DFT results

compound & space group & system & experiment & method & remark & cell volume per atom [Å3/atom] \\
\hline
Ba1 In1 & I4/mmm & - & - & PET-OMat-S (machine-learned potential) & - & 38.4 \\
Cs2Li2P2Se6 & C2/m & - & - & r2SCAN+rVV10 & - & 29.7 \\
As1 Au4 K2 P1 & Pc & 2 + 2 superlattice & - & HSE06 hybrid DFT & doubtful & 32.6 \\
B1 P1 & P6₃/mmc & - & B1 P1 (F-43m): volume = 11.77 Å³/atom (diffraction) & DFT-LDA & - & 9.9 \\